First-principles data

Task: estimate the r²SCAN result for BaCu2(BO3)2 (I4/mcm, no. 140).
Answer: spin polarisation of a current along its best direction 0.0 %, largest altermagnetic splitting 0.00 eV, mean altermagnetic splitting 0.000 eV and lead of the best altermagnetic order over the best other -3.0 meV per magnetic atom

Q: What does r2SCAN+D4 give for arsenic oxytrifluoride (R3m, no. 160)?
A: The density is 3.66 g/cm³.

Q: What does G₀W₀@HSE06 give for BaZnAsF (P4/nmm, no. 129) (start: HSE06)?
A: The least direct gap by G0W0 from HSE06 is 1.57 eV and the excess of the least direct gap over the band gap by G0W0 from HSE06 is 0.00 eV.

Q: What does r²SCAN give for VCoNi2 (Cmcm, no. 63)?
A: The density is 8.66 g/cm³, the energy above competing phases is 16 meV/atom, the cohesive energy is 4.83 eV/atom and the states at Fermi level is 0.60 per eV per atom.

Q: What does r²SCAN give for Pd3Pt2Sb2 (Ibam, no. 72)?
A: The net magnetic moment is 0.0 μB/atom.

In the lab, PbSnF4 (fluorite, Fm-3m) shows a band gap of 3.5 eV (quenched to room temperature).
Task: estimate the GGA-PBE result for lead tin fluoride (P3_121, no. 152).
Answer: theoretical least direct gap 3.52 eV

Q: What does GGA-PBEsol give for SnZnSe2 (P-4m2, no. 115)?
A: The lowest optical phonon at the zone centre (negative if imaginary) is 35.31 cm⁻¹.

Task: estimate the r2SCAN+rVV10 result for CsMgPt5Bi2 (P4/mmm).
Answer: formation energy -0.5 eV/atom

Q: What does r²SCAN give for Mn(IO3)F (Pnma, no. 62)?
A: The density is 4.43 g/cm³, the energy above competing phases is 158 meV/atom and the cohesive energy is 3.56 eV/atom.

Task: estimate the r2SCAN+rVV10 result for Ba3Au2F4 (I4/mmm, no. 139).
Answer: density 7.21 g/cm³, energy above competing phases 76 meV/atom and cohesive energy 4.95 eV/atom

Q: What does a calculation of effective masses (r2SCAN on HSE06's structure, without spin-orbit coupling) give for InGa3O6 (R3)?
A: The mean hole mass is 2.42 mₑ, the density-of-states mass of the electrons is 0.23 mₑ, the electron mass in the lightest direction is 0.24 mₑ, the electron mass in the heaviest direction is 0.24 mₑ, the electrons' distance to the next band at their edge is 3.67 eV and the density-of-states mass of the holes is 9.88 mₑ.

Task: estimate the r²SCAN result for Fe2AsSe3 (C2/m, no. 12).
Answer: density 7.27 g/cm³ and cohesive energy 3.53 eV/atom

Task: estimate the HSE06+D3 result for SO3I2Cl (P-1, no. 2).
Answer: theoretical least direct gap 1.40 eV, density 3.77 g/cm³ and energy above competing phases 59 meV/atom

Q: What does GLLB-SC give for InF3 (R-3c)?
A: The mean electron effective mass is 0.58 m_e.

Q: What does GGA-PBE give for Hf2Ru3RhSi2 (Pn-3m, no. 224)?
A: The bulk modulus is 221 GPa.

Task: estimate the HSE result for Li4BaSb2 (R-3m).
Answer: theoretical band gap 1.0 eV

As measured, LaVO3 (Pnma) has a volume of 12.08 Å³/atom (diffraction).
Q: What does r²SCAN give for orthorhombic perovskite lanthanum vanadite?
A: The volume is 12 Å³/atom.

Q: What does r²SCAN give for NiGaGe (F-43m, no. 216)?
A: The density is 7.51 g/cm³, the energy above competing phases is 30 meV/atom, the cohesive energy is 4.06 eV/atom and the states at Fermi level is 0.33 per eV per atom.

Q: What does r²SCAN give for Pd2AlGe (Fm-3m, no. 225)?
A: The density is 8.80 g/cm³, the energy above competing phases is 176 meV/atom, the cohesive energy is 4.41 eV/atom and the states at Fermi level is 0.29 per eV per atom.

Q: What does r²SCAN give for a two-dimensional crystal of AgGaSSe?
A: The theoretical band gap is 0.0 eV.

Task: estimate the r²SCAN result for KBiF4 (P4/mmm).
Answer: net magnetic moment 0.0 μB/atom

Q: What does r2SCAN+rVV10 give for the (110) surface of TaNbC2 (P4/mmm) (6.7 Å film) (remark: doubtful)?
A: The density of states within about 0.2 eV of the Fermi level is 0.379 states/eV per atom.

Task: estimate the GGA-PBE result for LaCo4Si2B2 (P-4).
Answer: density 6.47 g/cm³, energy above competing phases 192 meV/atom, cohesive energy 5.49 eV/atom and states at Fermi level 0.49 per eV per atom

Task: estimate the r²SCAN result for ScPt2Be (Amm2, no. 38).
Answer: formation energy -0.9 eV/atom

Q: What does SevenNet-0 (machine-learned potential) give for ceria (CeO2) (Fm-3m, no. 225) ([111] axis strained uniaxially by -2%)?
A: The energy relative to the unstrained cell is 2.113 meV/atom and the uniaxial stress, positive in tension is -2.506 GPa.

Task: estimate the VASP (PBE) result for Ge impurity in strained Si(001) under Sb (ε = +1%, Δμ_Sb = −0.06 eV).
Answer: surface energy 0.342 J/m², clearing potential -0.938 eV, distance to a phase boundary 0.84 eV and segregation energy -0.102 eV

Measurements on LiGaS2 (orthorhombic Pna21) find a band gap of 4.15 eV (single crystal, optical absorption).
Q: What does r²SCAN give for lithium thiogallate (I-42d, no. 122)?
A: The theoretical least direct gap is 3.62 eV.

Q: What does r²SCAN give for LaNiGa2 (Cmcm)?
A: The density is 7.26 g/cm³, the energy above competing phases is 27 meV/atom, the cohesive energy is 4.21 eV/atom and the states at Fermi level is 0.49 per eV per atom.

In the lab, CdSe (F-43m) shows an electron mass of 0.119 m_e (film, doped, 10.5 nm, 4.2 K, cyclotron resonance).
Q: What does GGA-PBEsol give for zinc-blende cadmium selenide (F-43m, no. 216) ((111) biaxial strain, ε = +1.6%)?
A: The mean electron effective mass is 0.05 m_e.

Q: What does r²SCAN give for C3H3N3Cl4 (C2, no. 5)?
A: The density is 1.65 g/cm³, the energy above competing phases is 314 meV/atom and the cohesive energy is 3.80 eV/atom.

Task: estimate the r2SCAN+U result for Rb3Co2O5 (Pm).
Answer: volume 19 Å³/atom

Task: estimate the r2SCAN+U result for KCo2F6 (P21/m).
Answer: density 3.64 g/cm³ and energy above competing phases 29 meV/atom